r2SCAN predicts that HfCo6P4 (P-6m2) (remark: metallic, and in good metals electrons carry most of the heat) has a ratio of bulk modulus to shear modulus of 2.12, a longitudinal sound velocity of 6.50 km/s, a v$_t$ of 3.50 km/s, an average elastic wave velocity v$_m$ of 3.90 km/s, a Debye temperature of 517 K and a κ$_L$,min of 1.5 W m-1 K-1.
r2SCAN predicts that Zn$_3$Ag$_2$Ba$_2$ (C2/m, no. 12) has an elastic constant C$_{44}$ of 18.0 GPa, an elastic constant C$_{55}$ of 8.0 GPa, an elastic constant C$_{66}$ of 11.6 GPa, an elastic constant C$_{15}$ of -1.6 GPa, an elastic constant C$_{25}$ of 1.2 GPa and an elastic constant C$_{35}$ of -0.8 GPa.
r2SCAN+rVV10 predicts that V (110)/Al-terminated Ti$_2$AlN (0001) has an interfacial work of separation of 3.98 J/m2, a work of adhesion (lesser of the work of separation and twice the metal surface energy) of 3.98 J/m2, a contact angle of 68.9 ° and an interfacial distance of 2.18 Å.
r2SCAN predicts that glassy titanium-zirconium-nitrogen (42 at.% Ti, 22 at.% Zr and 36 at.% N) (remark: a learned potential made the glass) has a ρ of 5.423 g/cm3, a ⟨CN⟩ of 10.01, a bond length (mean) of 2.662 Å and a formation energy per atom of -1.160 eV/atom.
r2SCAN gives SnCa$_2$O$_4$ (Imma, no. 74) a root-mean-square displacement of oxygen atoms along a at 298 K of 0.080 Å, a r.m.s. amplitude of vibration of oxygen parallel to the b axis at 298 K of 0.087 Å and a 298 K rms displacement ⟨u_c²⟩^(1/2) of oxygen atoms of 0.080 Å.
PBEsol+DMFT predicts that GaMn$_6$ZrGe$_5$ (P-6m2, no. 187) has a largest paramagnetic-state d-shell local moment at long times of 1.906 μB and a maximum short-time (τ = 0) d-shell moment of 2.617 μB.
r2SCAN gives AlRh$_4$ (I4/m, no. 87) an unscreened plasma energy of the conduction electrons of 3.79 eV, a minimum unscreened plasma energy over polarizations of 3.58 eV, a localized surface plasmon resonance quality factor −ε$_1$/ε$_2$ at 633 nm of 0.56, an α$_s$ (opaque sample) of 27 %, a T$_{lum}$ (film thickness 10 nm) of 11 % and a bandwidth of hyperbolic dispersion of 0.00 eV.
HSE06 gives TaTl$_2$AgO$_4$ (Cm, no. 8) (on the lattice of KTl2TaO4) a calculated band gap of 3.83 eV.
r2SCAN predicts that Al$_{12}$Pd$_6$Sr (R-3m, no. 166) has a mean atomic volume of 17.2 Å³ per atom.
HSE06 gives Zr on the Ca site in Zr$_2$CaTeO$_8$ (Cmmm, no. 65) (remark: further charges may be stable) a (2+/0) transition level above the valence band of 2.34 eV and a (2+/0) transition level below the conduction band of 1.60 eV.
r2SCAN gives Co4Ir (I4/m) a resistivity × MFP, worst axis of 8.02 ×10⁻¹⁶ Ω m² and a transport spin polarisation of 21 %.
r2SCAN gives V$_2$MgK$_2$O$_7$ (P4$_2$/mnm, no. 136) a mean Bader effective charge Q$_B$ of K of 0.88 e, a mean Bader effective charge Q$_B$ of Mg of 1.76 e, a mean Bader effective charge Q$_B$ of V of 2.25 e and a mean Bader effective charge Q$_B$ of O of -1.15 e.
r2SCAN+rVV10 gives Ba2Cu2Te2S (C2/m) a hole effective mass along [010] of 0.30 mₑ, a hole band mass in a direction inclined at 4° to [001] of 1.4 mₑ and a hole effective mass at 4° from the normal to the bc plane of 5.3 mₑ.
HSE06 gives a (111)-oriented elpasolite YNaRb$_2$F$_6$ surface (half a layer of Na termination above RbF$_3$, from the bulk band edges) a surface electron affinity χ of -0.77 eV.
MACE-MPA-0 (machine-learned potential) predicts that Mo$_5$V$_2$ (C2/m, no. 12) has a heat of formation of -0.11 eV/atom.
r2SCAN gives InZn$_2$Ag$_9$ (P4/mmm, no. 123) an electric field gradient V$_{zz}$ at In of -0.49 ×10²¹ V/m², an In quadrupolar asymmetry parameter η$_Q$ of 0.00, an In quadrupolar coupling constant C$_Q$ (absolute value) of 9.09 MHz and a frequency of the uppermost In NQR line of 1.51 MHz.
r2SCAN predicts that SrIrGa (C2/m) has a heat of formation of -0.56 eV/atom.
r2SCAN+rVV10 predicts that Y4TiF16 (P21) has a bulk elastic modulus of 49 GPa.
r2SCAN+rVV10 gives Ag$_3$IBr$_2$ (Imm2, no. 44) a m$_h$* (∥ a) of 0.80 mₑ, a hole effective mass along c of 1.3 mₑ and a hole effective mass along [010] of 1.8 mₑ.
r2SCAN+U+rVV10 gives FeBAs$_2$O$_6$ (C2/c, no. 15) (at 300 K) a median heat-carrier speed in the least thermally conductive direction of 1.2 km/s and a median τ of heat-carrying phonons along the direction of lowest κ of 9.2 ps.
In the lab, unstrained Ta2Ni (I4/mcm) shows a volume of 15.69 Å³/atom (diffraction). r2SCAN gives CuAl2-type Ta2Ni (I4/mcm) (-1.5% biaxial strain in the (001) plane) a mean atomic volume of 15.1 Å³ per atom.
r2SCAN predicts that Al$_3$Pd$_2$Sc (P6/mmm, no. 191) has a bulk elastic modulus of 128 GPa.
r2SCAN+rVV10 predicts that LiKRb$_2$Br$_4$ (Imma, no. 74) has a minimum Li–Br interatomic distance of 2.89 Å, a minimum K–Br interatomic distance of 3.18 Å and a minimum Rb–Br interatomic distance of 3.28 Å.
r2SCAN+rVV10 and r2SCAN predicts that CH$_4$LiN$_3$ (P2$_1$/c, no. 14) has an electron–LO-phonon coupling constant α$_e$ of 1.75, an electron polaron binding energy of 150 meV, a polaronic electron mass of 1.3 mₑ, a Fröhlich coupling constant α for holes of 4.93 and an average LO phonon energy of 84 meV.
r2SCAN+U gives CuAgF$_4$ (I4/mcm, no. 140) a mean atomic volume of 12.2 Å³ per atom.
GAM predicts that a (110)-oriented NbTaTi$_2$C$_4$ surface (P4mm, no. 99) (6.6 Å film) has a workfunction of 3.61 eV.
r2SCAN predicts that ZnIrRhMg (F-43m, no. 216) has a spectral reflectance R(λ) at 450 nm of 47 %, a spectral reflectance R(λ) at 550 nm of 49 %, a spectral reflectance R(λ) at 633 nm of 55 % and a spectral reflectance R(λ) at 650 nm of 58 %.
r2SCAN gives NbNiRhGa (I-4m2) a saturation magnetic polarisation J$_s$ of 0.21 T and a spin polarisation at the Fermi level of 11 %.
r2SCAN gives UNa$_2$Te$_2$O$_{10}$ (C2/m, no. 12) (at 300 K) a median heat-carrier speed in the least thermally conductive direction of 1.5 km/s and a median τ of heat-carrying phonons along the direction of lowest κ of 6.1 ps.
r2SCAN predicts that Hg$_2$LiK$_3$F$_9$ (P-3m1, no. 164) has a ħω_p of 0.89 eV, a root-mean-square Fermi velocity of 1.82 ×10⁵ m/s, a ρ·λ of 121 ×10⁻¹⁶ Ω m², a lowest free-carrier plasma energy of 0.53 eV, a maximum plasma frequency of 1.02 eV and a ρλ product along the best axis of 94.2 ×10⁻¹⁶ Ω m².
r2SCAN+rVV10 gives NaRb$_4$Cs$_3$Cl$_8$ (R-3m, no. 166) an avg. Bader vol. (Cs) of 38.3 Å^3, an avg. Bader vol. (Rb) of 29.1 Å^3, an avg. Bader vol. (Na) of 11.9 Å^3 and an avg. Bader vol. (Cl) of 40.2 Å^3.
r2SCAN predicts that Ga$_3$Ti (I4/mmm, no. 139) has an Im ε$_{inter}$ at ħω = 0.5 eV of 20, an Im ε$_{inter}$ at ħω = 0.75 eV of 23, an Im ε$_{inter}$ at ħω = 1 eV of 31, an Im ε$_{inter}$ at ħω = 1.25 eV of 26, an Im ε$_{inter}$ at ħω = 1.5 eV of 27 and an Im ε$_{inter}$ at ħω = 2 eV of 29.